Computed values

Al5As2Sb3 in I-4m2, -2% biaxial strain in the (001) plane by PET-OMAD-S+D3(BJ) (machine-learned potential) => volume per atom 25.2 Å³/atom
CaBeB2O5 in C2 by r2SCAN meta-GGA => volume per atom 9.8 Å³/atom [expt.: CaBeB2O5 (P21/c): volume = 9.16 Å³/atom (diffraction)]
C₁₆H₃₈Br₂N₂O₂ in #2 by r2SCAN+rVV10 => volume per atom 8.2 Å³/atom
YCoIr₄ in #65, under 5 GPa pressure by DFT (PBEsol) => volume per atom 15.7 Å³/atom
LaCoGe₃ in #107 by HISS => volume per atom 18.1 Å³/atom [expt.: volume = 18.67 Å³/atom (diffraction)]
LaZnGeO in #129 by r2SCAN meta-GGA => volume per atom 19.1 Å³/atom
Mn₆N in #12 by r2SCAN meta-GGA => volume per atom 13.2 Å³/atom
Sn₂NbTe₆ in #12 by rVV10 => volume per atom 32.0 Å³/atom
Sc₃Ga₄ in #71 by r2SCAN meta-GGA => volume per atom 18.6 Å³/atom
Ca₃Mg₃La₄ in #10 by HSE06 hybrid DFT (remark: doubtful: the cells may differ in a second way, such as a distortion that only some of them made, so their differences needn't come from the stated change) => volume per atom 35.2 Å³/atom
ordered Hf₀.₅Zr₀.₅Si₀.₅Ge₀.₅ in #11 by optB88-vdW => volume per atom 18.2 Å³/atom
Cs₂Al₂Sb₂O₇ in #164 by r2SCAN meta-GGA => volume per atom 19.6 Å³/atom
Sc2YAl2N5 in R3m by PET-OMAD-S (machine-learned potential) => volume per atom 10.6 Å³/atom
Ta₁₄AuS₂ in #148 by r2SCAN meta-GGA => volume per atom 17.3 Å³/atom
Cs₃Sb₂Br₉ (cesium antimony bromide) in #164 by r2SCAN+rVV10 => volume per atom 36.6 Å³/atom [expt.: volume = 37.80 Å³/atom (diffraction)]
ordered CaSnAs₀.₅P₀.₅ in #99 by DFT (PBEsol) => volume per atom 25.6 Å³/atom
Ca₄LaYSe₆ in #12 by HSE06 hybrid DFT => volume per atom 25.9 Å³/atom
BiCuO₂ in #11 by rev-vdW-DF2 => volume per atom 16.4 Å³/atom
Sn3SbAs2 in Fmm2 by r2SCAN+rVV10 => volume per atom 26.2 Å³/atom
Ca₂HgAsP in #36 by r2SCAN+rVV10 => volume per atom 23.8 Å³/atom
AgSbS in #12, under 6 GPa pressure by r2SCAN meta-GGA => volume per atom 21.5 Å³/atom
BaSrPb4Te6 in C2/m, -1.2% uniaxial strain along [010] by rev-vdW-DF2 => volume per atom 37.4 Å³/atom
ordered AuCd₀.₇₅Zn₀.₂₅ in #123 by r2SCAN meta-GGA => volume per atom 18.0 Å³/atom
TlIn₂PaSe₄ in #10 by r2SCAN+rVV10 => volume per atom 28.8 Å³/atom
MnIn₁₂ in #204, under 2 GPa pressure by DFT (PBEsol) => volume per atom 23.1 Å³/atom
NbRuIrCo in #47 by vdW-DF-C09 => volume per atom 13.6 Å³/atom
Ni2GeSi in P4/nmm by DFT (PBEsol) => volume per atom 12.0 Å³/atom
Sb₄Te₃ in #166, under uniaxial strain of +2.4% in the [0001] direction by SCAN+rVV10 => volume per atom 31.7 Å³/atom [expt.: unstrained Sb4Te3 (R-3m): volume = 31.50 Å³/atom (293 K, diffraction)]
Ni₆InTe₂ in #107 by r2SCAN meta-GGA => volume per atom 15.1 Å³/atom
Cu₂Al₃ in #164, under uniaxial strain of +2% in the [112̄0] direction by EAM (force field) => volume per atom 13.8 Å³/atom
Pt2Ni3Al5 in C2/m, -1.5% biaxial strain in the (001) plane by HSE06 hybrid DFT => volume per atom 12.6 Å³/atom
Ta₃WB₃ in #160, under 6 GPa pressure by DFT (PBEsol) => volume per atom 12.4 Å³/atom